[HSE06] barium copper nickel germanide (Ba₂CuNiGe₆) (space group Amm2, No. 38): calculated band gap = 0.0 eV
[DD-RSH-CAM] BaScAgSe3 (space group Cmcm): calculated band gap = 2.2 eV
[HSE06] CrRu5Si4 (space group P4/mmm): calculated band gap = 0.0 eV
[HSE06] lutetium silver magnesium telluride (LuAgMgTe₃) (space group P6₃mc, No. 186): calculated band gap = 2.0 eV
[r2SCAN] ZrTi4In3 (space group P4/mmm): calculated band gap = 0.0 eV
[HSE06+D3] OSrTeZn (space group P6₃mc, No. 186): calculated band gap = 3.1 eV
[HSE06] lithium copper sulfide (LiCuS₂) (space group Pnnm, No. 58): calculated band gap = 1.1 eV
[GLLB-SC] rhombohedral potassium metaniobate, +0.5% biaxial strain in the (10-10) plane: calculated band gap = 4.4 eV
[HSE06] Ga₂Li₂NiPdTi₂ (space group P-4m2, No. 115): calculated band gap = 0.8 eV
[HSE06] dysprosium manganese oxide (DyMn₂O₅) (space group Pbam, No. 55) (remark: 4f levels left out): calculated band gap = 3.1 eV [lab value: optical gap = 1.57 eV (polycrystal, 298 K, Kubelka-Munk (F(R)E)^2 plot, called indirect by the source, UV-visible diffuse reflectance)]
[mBEEF] uranium bismuth telluride (UBiTe) (space group P4/nmm, No. 129), +3% biaxial strain in the (001) plane: calculated band gap = 0.0 eV
[HSE06] C₉H₁₄GdN₃O₁₀ (space group P-1, No. 2): calculated band gap = 6.3 eV
[HSE06] TlAlPAs (space group Cm), on the lattice of InAlPAs: calculated band gap = 1.1 eV
[r2SCAN+U] double perovskite Ba₂CoO₆W: calculated band gap = 2.7 eV [lab value: optical gap = 2.6 eV (single crystal, surface photovoltage at room temperature)]
[r2SCAN] scandium ruthenium silicide (Sc₃RuSi₃) (space group C2/m, No. 12): calculated band gap = 0.0 eV
[HSE06] cesium rubidium gold hydride (Cs₄RbAu₂H) (space group C2/m, No. 12): calculated band gap = 0.0 eV
[HSE06] sodium calcium scandium fluoride (NaCaScF₆) (space group P4₂nm, No. 102): calculated band gap = 9.2 eV
[B3LYP] LiInS₂ (lithium indium disulfide) (space group P-4m2, No. 115): calculated band gap = 3.3 eV [lab value: LiInS2 (orthorhombic, Pna21): band gap = 3.57 eV]
[r2SCAN] Fe3Ag3O4 (space group R-3m), on the lattice of Ag3Au3O4: calculated band gap = 0.0 eV
[HSE06] MoZr2N (space group C2/m): calculated band gap = 0.0 eV
[r2SCAN+rVV10] yttrium nickel arsenide (Y₂Ni₁₂As₇) (space group P-6, No. 174): calculated band gap = 0.0 eV
[HSE06] Ag₂AsSe₃ (010) (space group Imm2, No. 44), 12.0 Å film: calculated band gap = 0.0 eV
[HSE06] TaZrVN3 (space group P-6): calculated band gap = 0.0 eV
[rVV10] C16H11ClO (space group P1): calculated band gap = 2.1 eV
[r2SCAN] ScMgPtAg intermetallic (space group F-43m, No. 216): calculated band gap = 0.0 eV
[r2SCAN] SrY₂O₄ (strontium yttrate) (space group Cmcm, No. 63): calculated band gap = 3.7 eV [lab value: SrY2O4 (Pnma): band gap = 6.1 eV (vacuum-ultraviolet reflectance)]
[HSE06] CsPbSbBr6 (space group P312): calculated band gap = 3.5 eV
[mBEEF] ordered Cs₀.₅Rb₀.₅CdAs (space group P4mm, No. 99): calculated band gap = 0.6 eV
[WC] La₂Pt₂Ag intermetallic (space group Cmmm, No. 65): calculated band gap = 0.0 eV
[AM05] Hf₂MnPt₉ intermetallic (space group P4/mmm, No. 123), spins ferromagnetic: calculated band gap = 0.0 eV
[r2SCAN+SOC] hcp gold (space group P6₃/mmc, No. 194): calculated band gap = 0.0 eV [lab value: Au (Fm-3m): band gap = 0 eV (a metal, no gap)]
[PBEsol] NaLi2AuI4 (space group I-42m), on the lattice of NaLi2AgI4: calculated band gap = 2.4 eV